First-principles data

Within r2SCAN+rVV10, Nb1 O3 Sn1 in C2/c is found to have a theoretical density of 5.95 g/cm³ and a Fermi-level density of states of 0.08 per eV per atom.
amorphous Zr$_{31.4}$Lu$_{2.4}$O$_{66.3}$ was studied in r2SCAN+rVV10 (remark: a learned potential made the glass), where its density (d) equals 5.843 g/cm³, its Young's modulus E equals 132.648 GPa, its mean cationic coordination number ⟨CN⟩ equals 6.589, its bond length averaged over all bonds equals 2.145 Å and its E$_{form}$ equals -3.665 eV per atom.
Within r2SCAN+rVV10, Ga2 Sc7 Te2 in Imm2 is found to have a theoretical density of 4.75 g/cm³, an energy relative to the most stable decomposition products of 20 meV per atom, an atomization energy per atom of 4.50 eV per atom and a Fermi-level density of states of 0.59 per eV per atom.
Within r2SCAN+rVV10, amorphous gallium-tellurium-selenium (28 at.% Ga, 66 at.% Te and 6 at.% Se) (remark: a learned potential made the glass) is found to have a mass per unit volume of 5.37 g/cm³.
Ba1 La1 Mn1 S4 in Cmcm was studied in r²SCAN, where its theoretical density equals 4.59 g/cm³.
Within a learned potential, amorphous Ge$_3$Se$_7$ is found to have a mass per unit volume of 3.898 g/cm³, an atomic density of 30.459 atoms/nm³ and an average coordination of 2.604.
P1 Pt5 Sn1 in P4/mmm was studied in r²SCAN, where its theoretical density equals 16.80 g/cm³, its atomization energy per atom equals 5.42 eV per atom and its Fermi-level density of states equals 0.331 per eV per atom.
Within r²SCAN, Hf4NbCrN6 in Amm2 (remark: doubtful: two programs disagree under PBEsol) is found to have a theoretical density of 11.59 g/cm³, a mean nearest-neighbor separation of 2.179 Å, a unit cell dimension a of 5.421 Å, a unit-cell parameter b of 9.207 Å, a cell parameter along the c axis of 5.416 Å and an average of the 6 shortest interatomic distances from the Cr site of 2.283 Å.
Hf5 O32 Th10 Ti1 in P2 was studied in r²SCAN, where its theoretical density equals 9.49 g/cm³, its energy relative to the most stable decomposition products equals 42 meV per atom and its atomization energy per atom equals 7.86 eV per atom.
Ge5 Hf1 in Cmcm (no spin) was studied in r²SCAN, where its theoretical density equals 7.32 g/cm³ and its Fermi-level density of states equals 0.179 per eV per atom.
Ba3Si4H2 in C2/c was studied in r²SCAN, where its theoretical density equals 3.80 g/cm³, its energy relative to the most stable decomposition products equals 51 meV per atom and its atomization energy per atom equals 3.74 eV per atom.
TaMoFe4 in F-43m was studied in r²SCAN, where its theoretical density equals 10.47 g/cm³, its energy relative to the most stable decomposition products equals 77 meV per atom, its atomization energy per atom equals 5.37 eV per atom and its Fermi-level density of states equals 0.55 per eV per atom.
Within r²SCAN, CaTi2SnO6 in Amm2 is found to have a theoretical density of 4.54 g/cm³ and an atomization energy per atom of 6.14 eV per atom.
Se5 V1 in C222$_1$ was studied in r2SCAN+rVV10, where its theoretical density equals 4.93 g/cm³ and its atomization energy per atom equals 3.41 eV per atom.
Within r2SCAN+rVV10, La2 Sb1 Sn1 in Cmcm is found to have a theoretical density of 6.42 g/cm³, an energy relative to the most stable decomposition products of 14 meV per atom, an atomization energy per atom of 4.90 eV per atom and a Fermi-level density of states of 0.50 per eV per atom.
Ni1 Pd1 Si4 Zr2 in Pm was studied in r²SCAN, where its theoretical density equals 6.057 g/cm³, its mean nearest-neighbor separation equals 2.499 Å, its unit cell dimension a equals 6.050 Å, its unit-cell parameter b equals 3.002 Å, its cell parameter along the c axis equals 6.942 Å and its lattice angle β of the conventional cell equals 90.06 °.
amorphous Al$_{25.5}$Y$_{10.3}$Sr$_{5.3}$O$_{58.9}$ was studied in r2SCAN+rVV10 (remark: a learned potential made the glass), where its mass per unit volume equals 3.85 g/cm³.
Sc1 Ta3 in P4/mmm was studied in r²SCAN, where its theoretical density equals 12.32 g/cm³, its energy relative to the most stable decomposition products equals 45 meV per atom, its atomization energy per atom equals 6.94 eV per atom and its Fermi-level density of states equals 1.21 per eV per atom.
Within r²SCAN, Na1 Pd4 Sn4 in I4/m is found to have a theoretical density of 7.37 g/cm³, an energy relative to the most stable decomposition products of 125 meV per atom, an atomization energy per atom of 3.75 eV per atom and a Fermi-level density of states of 0.36 per eV per atom.
amorphous Ga87Sn13 oxide was studied in r2SCAN+rVV10 (remark: a learned potential made the glass), where its density (d) equals 5.510 g/cm³, its Young's modulus E equals 119.438 GPa, its mean cationic coordination number ⟨CN⟩ equals 4.782, its bond length averaged over all bonds equals 1.921 Å and its E$_{form}$ equals -1.972 eV per atom.
Ba24PaZr2TcO32 in P4/mmm was studied in r²SCAN, where its theoretical density equals 5.66 g/cm³, its energy relative to the most stable decomposition products equals 73 meV per atom and its atomization energy per atom equals 5.62 eV per atom.
anti-rutile dititanium nitride was studied in GGA-PBEsol, where its theoretical density equals 5.048 g/cm³, its mean nearest-neighbor separation equals 2.058 Å, its unit cell dimension a equals 4.903 Å, its cell parameter along the c axis equals 3.003 Å and its average of the 3 shortest interatomic distances from the Ti site equals 2.059 Å. Experiment gives it a density of 4.913 g/cm³ (X-ray density) and a = 4.945, c = 3.034 Å (database).
ZnNi4O5 in R-3m was studied in r2SCAN+U, where its theoretical density equals 6.81 g/cm³.
BaPt2As2 in I4/mmm was studied in r²SCAN, where its theoretical density equals 10.71 g/cm³, its energy relative to the most stable decomposition products equals 54 meV per atom, its atomization energy per atom equals 4.69 eV per atom and its Fermi-level density of states equals 0.40 per eV per atom.
amorphous In$_{37.1}$Mg$_{3.7}$O$_{59.3}$ was studied in r2SCAN+rVV10 (remark: a learned potential made the glass), where its density (d) equals 6.704 g/cm³, its Young's modulus E equals 120.684 GPa, its mean cationic coordination number ⟨CN⟩ equals 5.625, its bond length averaged over all bonds equals 2.155 Å and its E$_{form}$ equals -1.860 eV per atom.
ordered Mg$_{0.2}$Zn$_{0.8}$Se in I$\bar{4}$ was studied in r²SCAN, where its theoretical density equals 4.83 g/cm³, its energy relative to the most stable decomposition products equals 9 meV per atom and its atomization energy per atom equals 2.99 eV per atom.
Within r²SCAN, B2 Ba1 O6 Th1 in R$\bar{3}$ is found to have a theoretical density of 5.38 g/cm³, an energy relative to the most stable decomposition products of 49 meV per atom and an atomization energy per atom of 6.98 eV per atom.
Within vdW-DF3-opt2, Sc2GeTe4 in R-3m is found to have a theoretical density of 5.56 g/cm³ and an energy relative to the most stable decomposition products of 59 meV per atom.
Al1 O2 Pt3 in R$\bar{3}$m was studied in r²SCAN, where its theoretical density equals 14.82 g/cm³, its atomization energy per atom equals 5.80 eV per atom and its Fermi-level density of states equals 0.651 per eV per atom.
Within r2SCAN+U, briartite (Cu$_2$FeGeS$_4$) is found to have a theoretical density of 4.27 g/cm³. Experimentally, it has a density of 4.26 g/cm³ (tetragonal, X-ray density).
As4 Ca3 Fe2 Pd2 in C2/m was studied in r²SCAN, where its theoretical density equals 5.78 g/cm³, its energy relative to the most stable decomposition products equals 20 meV per atom, its atomization energy per atom equals 4.04 eV per atom and its Fermi-level density of states equals 0.24 per eV per atom.
Within r²SCAN, InTaN2 in P4/nmm is found to have a theoretical density of 8.80 g/cm³, an energy relative to the most stable decomposition products of 347 meV per atom, an atomization energy per atom of 5.50 eV per atom and a Fermi-level density of states of 0.25 per eV per atom.